Ca2ScIrO6 [P21/c] / DFT (r2SCAN) / total DOS at the Fermi energy calculated with SOC 0.25 per eV per atom / cohesive energy including spin-orbit coupling 5.81 eV per atom
L10 VPt, biaxially strained by -2% in the (001) plane / PET-OMat-S (machine-learned potential) / E(ε) − E(0) 16.63 meV/atom / mean in-plane stress (negative in compression) -9.715 GPa
Y3Cu2 [Cmmm] / DFT (r2SCAN) / CIELAB lightness 77 / a* value 1 / b* (CIELAB color) 7 / chroma C* 7
Ag2Au9Ge [P4/mmm] / DFT (r2SCAN) / enthalpy of formation 0.02 eV per atom
Ba3Np2O7 [I4/mmm] / r²SCAN shifted to the HSE06 gap / refractive index at 589 nm (E ⊥ c) 2.06 / c-axis refractive index at 589 nm 2.09
NaBeAs [P6_3/mmc], biaxially strained by +2% in the (10-10) plane / DFT (r2SCAN) / lowest optical phonon frequency at Γ (imaginary shown as negative) 61.78 cm^-1 / ε_∞ (isotropic average) 7.034 / static refractive index n(0) averaged over directions 2.652
Mg2Ga2Se5 [P-3m1], holes in the valence band / r²SCAN+SOC (remark: The undoped crystal's own electrons and holes change the coefficient by 10 μV/K or more up to 10¹⁸ per cm³ at 900 K, and the second set's often at heavier doping and lower temperature too. Those values hang on the gap, and on giving electrons and holes the same relaxation time. r2SCAN usually makes a gap too narrow. HSE06 gives these bands a gap of 1.24 eV) / S (600 K, doping 1e+18 cm⁻³) 588 uV/K / S (600 K, doping 1e+19 cm⁻³) 393 uV/K / S (600 K, doping 1e+20 cm⁻³) 216 uV/K / S (600 K, doping 1e+21 cm⁻³) 109 uV/K
Sr3Pt8In [R3m] / DFT (r2SCAN) / worst-axis ρ_0λ 26.7 ×10⁻¹⁶ Ω m²
BaPd6In12 [R-3m] / DFT (r2SCAN) / σ_abs/V for a small spherical nanoparticle in water at λ = 400–700 nm 16 μm²/μm³ / σ_abs/V for a small spherical nanoparticle in water at λ = 700–1350 nm 3.5 μm²/μm³
BaBeSbH [P3m1] / AM05 / lowest optical phonon frequency at Γ (imaginary shown as negative) 109.5 cm^-1 / ε_∞ (isotropic average) 10.46 / static refractive index n(0) averaged over directions 3.234 / n_e − n_o -0.299
Ac3ScRh2O9 [P-3m1] / DFT (r2SCAN) / enthalpy of formation -2.81 eV per atom
Nb4B2SnAs [P-6m2] / MACE-MPA-0 (machine-learned potential) / shear modulus (VRH average) 103.9 GPa / Hill Young's modulus E_H 263.9 GPa / second-order elastic constant C11 290.0 GPa / second-order elastic constant C12 100.1 GPa / second-order elastic constant C13 156.3 GPa / second-order elastic constant C33 344.4 GPa
Tl3Tm2SbS6 [C2/m] / r²SCAN+rVV10 (remark: 4f levels left out) / distance to the convex hull 11 meV/atom / ρ 6.97 g/cm³ / formation energy per atom including spin-orbit coupling -1.255 eV per atom
NiAs-type CrSb / DFT (r2SCAN) / zz component of the Cr electric-field-gradient tensor in its principal axis system -1.34 ×10²¹ V/m² / EFG asymmetry parameter η at the Cr site 0.00 / absolute value of eQV_zz/h at the chromium nucleus 4.85 MHz / Cr NQR frequency ν_NQR (highest line) 2.42 MHz / zz component of the Sb electric-field-gradient tensor in its principal axis system 7.07 ×10²¹ V/m² / EFG asymmetry parameter η at the Sb site 0.00
wurtzite CdSe / DFT (r2SCAN) / r2SCAN-calculated ε_inf 6.37 [experiment: electronic permittivity = 6]
LaMg10Pd2 [Fmmm] / DFT (r2SCAN) / CIELAB lightness 87 / a* value -1 / b* (CIELAB color) 7 / chroma C* 7
c-BAs / hybrid DFT (HSE06) / theoretical electronic band gap 1.83 eV [experiment: band gap = 1.83 eV (zincblende, single crystal, UV-Vis transmission)]
Tm4O4(BO3)Cl [P2_1/c], substitutional sulfur impurity at the chlorine site / r²SCAN with HSE06 band edges / zero-phonon line (ZPL) for electron capture at q = 0 4.44 eV / relaxation energy for electron capture in charge state 0 1.15 eV / average phonon energy for electron capture in charge state 0 49 meV / lower-bound estimate of the Huang–Rhys parameter S for electron trapping in charge state 0 23.6 / classical NMP barrier (e⁻ capture, initial charge state 0) 2.35 eV / free-to-bound emission peak (radiative electron capture, initial q = 0) 3.29 eV
Sr2Zr2N5 [P4/mmm] / DFT-PBEsol / K_0 117 GPa
GeBi2S2Te2 [Pmm2], at 1 gigapascals / PET-OMat-S (machine-learned potential) / volume per atom 30.6 A^3/atom
Sr2CrNbO6 [C2/m] / r²SCAN+U / density-of-states mass of conduction electrons 1.8 m0 / effective density of states for electrons at room temperature 6.1e+19 per cm³ / energy separation to the next conduction band of the same spin 0.32 eV / valence-band hole effective mass 2.8 m0 / hole DOS mass m_dh 4.4 m0 / valence-band effective DOS at room temperature 2.3e+20 per cm³
MgFeGe2O6 [C2/c] / r²SCAN+U / shear modulus 63.7 GPa / elastic modulus 165 GPa / lateral contraction ratio ν 0.29 / ρ 4.79 g/cm³ / K 128 GPa / universal anisotropic index 0.39
YMnO2(BO3) [P-1] / r²SCAN+U / volume per atom 10.8 A^3/atom
Nd2Cu2O5 [Pbam] / r²SCAN+U (remark: 4f moments left out) / highest magnetic moment on any atom 0.61 μ_B / J_s 0.00 T / energy change from FM to the most stable non-FM ordering -124.1 meV per magnetic atom
Ca2CrN3 [P-1] / DFT (r2SCAN) / ν of the strongest IR band 802 cm^-1 / IR intensity of the most intense mode 1940 km/mol / infrared intensity sum 5824 km/mol / highest polar longitudinal optical phonon frequency 941 cm^-1
Cmcm ZrSi2(010) on Fd-3m MgRh2O4(100) / r²SCAN+rVV10 / smallest cross-interface atomic separation 1.75 Å
Th3P4-type Nd3S4 / DFT (r2SCAN) / density of states at the Fermi level 0.69 per eV per atom
film of TaRu(110) on silver gallium sulfide (110) / r²SCAN+rVV10 / smallest cross-interface atomic separation 2.31 Å / interface dipole Δ 0.0968 eV
CsLaCdSe3 [Cmcm] / r²SCAN+rVV10 / average Bader volume per Cs atom 39.0 Å^3 / average Bader volume per La atom 21.9 Å^3 / average Bader volume per Cd atom 20.8 Å^3 / average Bader volume per Se atom 39.5 Å^3
Ag6CuNiIn4 [Cm] / DFT-PBEsol (remark: doubtful) / density of states N(E) averaged over approximately E_F ± 0.4 eV 0.341 states/eV per atom
Rb2PuSi3O9 [P63/m] / r²SCAN+U / Pu spin moment magnitude (with SOC) 3.40 μ_B / total spin magnetization with SOC 3.84 μB per formula unit
FePd5 [P-62m] / DFT (r2SCAN) / unit-cell edge length c 4.468 Å / ρ 11.15 g/cm³